DFT results

Formula	Symmetry	System	Method	Result	measured
omega-titanium (Ti)	-	pressurized to 12 GPa	PET-OMAD-S (machine-learned potential)	minimum optical phonon frequency ω_min at the Γ point (imaginary modes negative) 113.3 cm-1; coefficient of linear expansion at room temperature averaged over the three principal axes 7.639 ×10⁻⁶ K⁻¹; α_⊥c(300 K) 1.768 ×10⁻⁶ K⁻¹; α_c at room temperature 19.38 ×10⁻⁶ K⁻¹; Grüneisen γ(300 K) 1.290; heat capacity C_p at room temperature 23.07 J/(mol K)	Ti (P6/mmm) at ambient pressure: linear thermal expansion coefficient = 8.36 10⁻⁶/K (polycrystal, 300 K, X-ray diffraction), linear thermal expansion coefficient = 8.44 10⁻⁶/K (polycrystal, in the basal plane, 300 K, X-ray diffraction), linear thermal expansion coefficient = 8.25 10⁻⁶/K (polycrystal, along c, 300 K, X-ray diffraction); Ti (P63/mmc) at ambient pressure: Grüneisen parameter = 1.18; Ti (phase not stated) at ambient pressure: heat capacity = 25 J/(mol K) (293 K, labelled c_v in source)
Al₆TiTa	#65	-	PET-OMAD-S (machine-learned potential)	coefficient of linear expansion at room temperature averaged over the three principal axes 11.88 ×10⁻⁶ K⁻¹; Grüneisen γ(300 K) 1.711; heat capacity C_p at room temperature 179.84 J/(mol K); S(298.15 K) 190.80 J/(mol K)	-
Si2P2O	Cmc21	-	PBEsol	minimum optical phonon frequency ω_min at the Γ point (imaginary modes negative) 95.23 cm-1; ⟨ε_∞⟩ 7.976; coefficient of linear expansion at room temperature averaged over the three principal axes 4.052 ×10⁻⁶ K⁻¹; Grüneisen γ(300 K) 0.196; heat capacity C_p at room temperature 94.95 J/(mol K); S(298.15 K) 96.10 J/(mol K)	-
half-Heusler lithium zinc antimonide (LiZnSb)	-	element: Sb	PBEsol, harmonic, at constant volume	constant-volume heat capacity at 298 K (PBEsol, harmonic approximation) 70.2 J/(mol K)	-
potassium niobate (KNbO₃)	#62	-	PBEsol, harmonic, at constant volume	constant-volume heat capacity at 298 K (PBEsol, harmonic approximation) 101.0 J/(mol K)	-
tungsten phosphide (WP)	#109	-	PBEsol	minimum optical phonon frequency ω_min at the Γ point (imaginary modes negative) 116.5 cm-1; coefficient of linear expansion at room temperature averaged over the three principal axes 5.263 ×10⁻⁶ K⁻¹; Grüneisen γ(300 K) 1.615; heat capacity C_p at room temperature 44.04 J/(mol K); S(298.15 K) 50.82 J/(mol K)	-
Cs2SnGeBr6	P21/m	-	a learned potential, harmonic, at constant volume, on a structure that the potential relaxed and DFT didn't	constant-volume heat capacity C_V at 298 K (MLIP, harmonic approximation) 245 J/(mol K)	-
Na₂KB₃O₆	#2	element: Na	a learned potential, harmonic, on a structure that the potential relaxed and DFT didn't	MLIP ratio of the top to the bottom of the first phonon gap (1 if gapless) 1.28; zero-point energy from a machine-learned potential 98.1 meV per atom; vibrational contribution to the entropy at T = 298 K (ML potential) 224 J/(mol K); Na phonon band center (MLIP) 178 cm-1; one-dimensional root-mean-square displacement of sodium at 298 K (MLIP) 0.137 angstrom	-
ZrHf₄H₅	#84	element: H	a learned potential, harmonic, at constant volume, on a structure that the potential relaxed and DFT didn't	constant-volume heat capacity C_V at 298 K (MLIP, harmonic approximation) 130 J/(mol K)	-
Ca₂BaSb₂	#164	-	PBEsol, harmonic, at constant volume	constant-volume heat capacity at 298 K (PBEsol, harmonic approximation) 121.0 J/(mol K)	-
wurtzite boron phosphide (BP)	#186	-	PET-OMAD-S (machine-learned potential)	coefficient of linear expansion at room temperature averaged over the three principal axes 2.397 ×10⁻⁶ K⁻¹; Grüneisen γ(300 K) 0.540; heat capacity C_p at room temperature 30.22 J/(mol K); S(298.15 K) 21.70 J/(mol K)	BP (zincblende, F-43m): linear thermal expansion coefficient = 3.65 10⁻⁶/K, heat capacity = 30.25 J/(mol K) (298.15 K), standard entropy = 26.8 J/(mol K) (298.15 K)
NaCl-type sodium iodide (NaI)	-	-	PBEsol	coefficient of linear expansion at room temperature averaged over the three principal axes 41.69 ×10⁻⁶ K⁻¹; Grüneisen γ(300 K) 1.731; heat capacity C_p at room temperature 52.14 J/(mol K); S(298.15 K) 97.72 J/(mol K)	linear thermal expansion coefficient = 47 10⁻⁶/K (NaCl type), Grüneisen parameter = 1.66 (NaCl structure, 298 K, thermodynamic), heat capacity = 52.1 J/(mol K) (298.15 K, evaluated compilation), standard entropy = 98.53 J/(mol K) (298 K)